DFT results

Calculations on ZnMnIrO6 (zinc manganese iridium oxide) (P-31c) (at 300 K) with r2SCAN+U yield a lattice thermal conductivity within one 100 nm grain (a) of 6.1 W/(m K), a lattice thermal conductivity within one 100 nm grain (b) of 6.1 W/(m K) and a lattice thermal conductivity within one 100 nm grain (c) of 3.5 W/(m K).
Calculations on holes in sulvanite-type Cu3VTe4 (P-43m) with HSE06 + SOC yield a Seebeck coefficient at 300 K (doping 1e+18 per cm³) of 447 μV/K, a Seebeck coefficient at 300 K (doping 1e+19 per cm³) of 254 μV/K, a Seebeck coefficient at 300 K (doping 1e+20 per cm³) of 101 μV/K and a Seebeck coefficient at 300 K (doping 1e+21 per cm³) of 37 μV/K.
With r2SCAN, we obtain for Mg5Pt4Ge (magnesium platinum germanide) (P4/mmm) a field gradient Vzz (Ge) of 1.00 ×10²¹ V/m², a field gradient's asymmetry (Ge) of 0.00, a quadrupole coupling size (Ge) of 4.72 MHz and a highest NQR line (Ge) of 0.786 MHz.
Calculations on ScTiB4 (scandium titanium boride) (P6/mmm) with r2SCAN yield a resistivity times mean free path along worst axis of 12.3 ×10⁻¹⁶ Ω m².
Calculations on the Pd-Pt-Al compound Pd5Pt6Al (Immm) with r2SCAN yield a volume of 14.9 Å³/atom.
With r2SCAN, we obtain for Lu3Ge4 (lutetium germanide) (Cmcm) an interband ε2 (3 eV) of 19 and an interband ε2 (5 eV) of 10.
Calculations on CaPN (P21/m) (on the lattice of CaAsN) with r2SCAN yield a lowest optical phonon at the zone centre (negative if imaginary) of 125.8 cm⁻¹.
Calculations on Sr2Pt4AuSi3 (strontium platinum gold silicide) (P-4m2) with r2SCAN yield a permittivity at 633 nm (ε1) of -6.7 and a permittivity at 633 nm (ε2) of 13.
Calculations on Ba2Au4SnSb3 (P-4m2) with r2SCAN+rVV10 yield a permittivity at 633 nm (ε1) of 3.3 and a permittivity at 633 nm (ε2) of 16.
With r2SCAN+rVV10, we obtain for BiGaAl2Se6 (bismuth gallium aluminum selenide) (C2/c) an electron mass (at 2° from c) of 0.41 m_e, an electron mass (along b) of 0.46 m_e and an electron mass (at 2° from the normal to the bc plane) of 3.5 m_e.
With r2SCAN, we obtain for the Zr-Ru-Ga compound Zr2RuGa8 (P4/mmm) an electrons per atom (filled shells, Zr 4d) of 3.3, a band centre from the Fermi level (filled shells, Zr 4d) of -2.85 eV, an electrons per atom (filled shells, Ru 4d) of 7.6, a band centre from the Fermi level (filled shells, Ru 4d) of -2.75 eV, an electrons per atom (filled shells, Ga 4s) of 1.0 and a band centre from the Fermi level (filled shells, Ga 4s) of -6.92 eV.
With r2SCAN, we obtain for the Pr-Ni-In compound PrNiIn (P-62m) a highest phonon frequency of 197 cm-1, a mean phonon frequency of 108 cm-1, a Debye temperature of the mean phonon frequency of 207 K, a widest phonon gap of 25 cm-1, a zero point energy of 20.0 meV/atom and an isochoric specific heat at 298 K of 0.232 J/(g K).
Calculations on SrAg2Ga (Pnma) with r2SCAN yield an interband ε2 (0.5 eV) of 52, an interband ε2 (0.75 eV) of 41, an interband ε2 (1 eV) of 45, an interband ε2 (1.25 eV) of 30, an interband ε2 (1.5 eV) of 28 and an interband ε2 (2 eV) of 22.
With r2SCAN, we obtain for PdInSn (P42/mmc) a resistivity times mean free path, ρλ (along c) of 13.88 10⁻¹⁶ Ω m².
Calculations on CsCl-type NdCd(100) on a cubic InP(100) substrate with r2SCAN+rVV10 yield a shortest distance across of 2.65 Å and an interface dipole of -1.07 eV.
Calculations on Sb4Se3 (R-3m) (at 1 GPa) with optPBE-vdW yield a volume of 28.9 Å³/atom.
Calculations on hollandite Cr4KO8 with r2SCAN+U yield a states at the Fermi level per eV per atom of its element (Cr 3d) of 0.36 and a states at the Fermi level per eV per atom of its element (O 2p) of 0.16.
Calculations on C7H4Cl5FOTi (P2_1/c) with r2SCAN+rVV10 yield an energy above hull of 193 meV/atom, a cohesive energy of 4.88 eV/atom and a density of 2.01 g/cm³.
Calculations on Zn2CuPt2Ti2Mg (P-4m2) with r2SCAN yield a mean interband ε2 from 800 to 2500 nm of 17.
Experimentally, KBiSe2 (R-3m) has a band gap of 1.09 eV (powder, diffuse reflectance). With evGW0, we obtain for KBiSe2 (potassium bismuth selenide) (R-3m) (on the r2SCAN+rVV10 structure) a theoretical band gap of 2.04 eV.
With PET-OMAD-S (machine-learned potential), we obtain for LaY4 (I4/m) a shear modulus (Hill average) of 15.26 GPa, a Young's modulus (Hill average) of 39.75 GPa, an elastic constant C11 of 50.24 GPa, an elastic constant C12 of 22.97 GPa, an elastic constant C13 of 27.49 GPa and an elastic constant C33 of 45.98 GPa.
With r2SCAN, we obtain for AgAuNb2S4 (P-3m1) a states at the Fermi level per eV per atom of its element (Ag 4d) of 0.004, a states at the Fermi level per eV per atom of its element (Au 5d) of 0.006, a states at the Fermi level per eV per atom of its element (Nb 4d) of 0.19 and a states at the Fermi level per eV per atom of its element (S 3p) of 0.017.
With HSE06, we obtain for N incorporated on the O sublattice in BiMgVO5 (bismuth magnesium vanadium oxide) (P2_1/c) (site 4e at 0.3 0.57 0.83) a transition level above valence band (+2/0) of 1.26 eV, a transition level below conduction band (+2/0) of 3.14 eV, a transition level above valence band (0/-1) of 1.69 eV and a transition level below conduction band (0/-1) of 2.71 eV.
Calculations on ZrZn2Ge (P4/mmm) with PBEsol yield a resistivity at 300 K of 10.3 μΩ cm.